As measured, Cs2In3 (I4/mmm, Z = 4, diffraction) is found to have a conventional cell volume of 788 Å³. Cu16Mg6Si7 (face-centred cubic, Fm-3m, 116 atoms per cell) was studied experimentally, and its conventional cell volume equals 1590 Å³. Rb2HgO2 (I4/mmm, Z = 2, diffraction) was studied experimentally, and its conventional cell volume equals 244 Å³. UCo2 (Fd-3m, Z = 8, diffraction) was studied experimentally, and its conventional cell volume equals 340 Å³. As measured, La2CuO4 (K2NiF4 type, I4/mmm, Z = 2, oxygen excess delta, non-superconducting) is found to have a conventional cell volume of 190 Å³. As measured, CeGeIr (Pnma, Z = 4, diffraction) is found to have a conventional cell volume of 234 Å³. GdFe6Ga6 (Immm, Z = 2, polycrystal, powder XRD) was studied experimentally, and its conventional cell volume equals 378 Å³. H8S5N2 (P21/c, Z = 4, diffraction) was studied experimentally, and its conventional cell volume equals 801 Å³. As measured, Cu9In4 (cubic, P-43m, Z = 4) is found to have a conventional cell volume of 753 Å³. S (Fddd, 128 atoms per cell, 298 K, diffraction) was studied experimentally, and its conventional cell volume equals 3300 Å³. Li2FeSiO4 (orthorhombic Pmnb polymorph, Pnma, Z = 4, single crystal, 100 K, Pmnb setting, single-crystal X-ray diffraction) was studied experimentally, and its conventional cell volume equals 336 Å³. As measured, Fe3Sn2 (rhombohedral, R-3m, hexagonal axes, Z = 6) is found to have a conventional cell volume of 491 Å³. BaLiSb (P63/mmc, Z = 2, 293 K, diffraction) was studied experimentally, and its conventional cell volume equals 187 Å³. CoH12C4N2Cl4 (P212121, 92 atoms per cell, 293 K, diffraction) was studied experimentally, and its conventional cell volume equals 1100 Å³. InGd3C (cubic antiperovskite, Pm-3m, 5 atoms per cell) was studied experimentally, and its conventional cell volume equals 122 Å³. As measured, MnP3O9 (Pccn, Z = 4, diffraction) is found to have a conventional cell volume of 658 Å³.